* trigonal NaGeIO$_6$ [P312]: r²SCAN formation energy -1.13 eV per atom
* BGaAl2N4 [I-4]: PET-OMat-S (machine-learned potential) lowest optical phonon at the zone centre (negative if imaginary) 274.6 cm⁻¹, mean lattice thermal conductivity at 300 K 56.16 W/(m K), lattice thermal conductivity across the c axis at 300 K 59.81 W/(m K), lattice thermal conductivity along the c axis at 300 K 48.86 W/(m K), mean lattice thermal conductivity at 300 K with a single isotope of each element 59.46 W/(m K)
* orthorhombic ScBeB$_4$ [Cmmm]: r²SCAN formation energy -0.53 eV per atom
* monoclinic TiHCl$_2$ [C2/c]: r²SCAN+U+rVV10 formation energy -1.25 eV per atom
* monoclinic VO$_2$F [Cc]: r²SCAN+U+rVV10 calculated least direct gap 1.98 eV
* ε-TiH2 [I4/mmm], at 5 GPa: GGA-PBE volume 6.9 Å³ per atom; vs expt.: TiH2 (I4/mmm) at ambient pressure: volume = 7.25 Å³/atom (diffraction)
* rhombohedral TiSiC$_2$ [R3m]: GGA-PBE (remark: without LO-TO splitting) highest zone-center phonon 740 cm⁻¹
* Nb$_2$AlC MAX phase [P6$_3$/mmc], biaxially strained by -4.5% in the (10-10) plane: GGA-PBEsol density of states within about 0.2 eV of the Fermi level 0.374 states/eV per atom, energy relative to the unstrained cell 72.02 meV/atom, mean in-plane stress, positive in tension -18.63 GPa
* SiGe5N8 [Pm], neutral Ge vacancy (site 2 of 5), 28-atom cell: r²SCAN net spin moment of the cell 4 μB, largest spin moment on one atom 0.784 μB
* rhombohedral KScO$_2$ [R-3m]: GGA-PBE density 3.44 g/cm³, energy above competing phases -150 meV/atom, cohesive energy 5.56 eV/atom; vs expt.: density = 3.46 g/cm³ (α-NaFeO2 type, powder)
* rhombohedral GaAlAs$_2$ [R-3m]: GGA-PBEsol bulk modulus 83 GPa
* monoclinic Bi$_4$Sb$_2$Te$_9$ [C2/m], two-dimensional (2D) nanosheet, N = 2 layers: PBE+D3(BJ) cleavage energy 0.45 J/m²
* zinc-blende ZnO, at a pressure of 12 GPa: rigid-ion Morse (force field) volume 10.9 Å³ per atom; vs expt.: ZnO (P63mc) at ambient pressure: volume = 11.90 Å³/atom (298 K, diffraction)
* tetragonal Na$_2$AlSi [P4/nmm]: r²SCAN magnetic moment 0.00 μB per atom
* cubic BaOsO$_3$: r²SCAN least plasma energy over polarisations 0.54 eV, share of sunlight that a flat surface absorbs 57 %
* RePt [Pmma]: GGA-PBEsol density of states within about 0.2 eV of the Fermi level 0.882 states/eV per atom, mean Fermi velocity 3.677 10⁵ m/s, shear modulus (Hill average) 148.7 GPa, Young's modulus (Hill average) 391.8 GPa, Poisson's ratio (Hill average) 0.318, longitudinal speed of sound in a polycrystal 5.064 km/s
* PbBi2Nb2S4 [R-3m]: r²SCAN+rVV10, for the best-conducting or the mean polarisation energy of the lowest plasmon for the best-conducting or the mean polarisation 18.75 eV
* CsSnAsF6 [R3m]: r²SCAN volume 23.7 Å³ per atom
* rhombohedral NaYS$_2$ [R-3m]: GGA-PBEsol calculated band gap 2.14 eV; vs expt.: NaYS2 (R-3m): band gap = 4.01 eV (doped, band edge in photoluminescence excitation)
* Cu3BSe3 [R3c]: HSE calculated band gap 1.05 eV
* cubic Ag$_4$Mn$_3$O$_8$ [P4$_3$32]: r²SCAN+U density 6.53 g/cm³, energy above competing phases 50 meV/atom
* rhombohedral Zr$_3$Mo$_2$N$_5$ [R-3m], at a pressure of 2 GPa: WC calculated band gap 0.00 eV
* cubic YNiSb [F-43m], biaxially strained by +1.2% in the (001) plane: PET-OMAD-S (machine-learned potential) energy relative to the unstrained cell 3.963 meV/atom, mean in-plane stress, positive in tension 2.511 GPa
* orthorhombic Rb$_2$CoO$_3$ [Cmcm]: r²SCAN+U density 4.64 g/cm³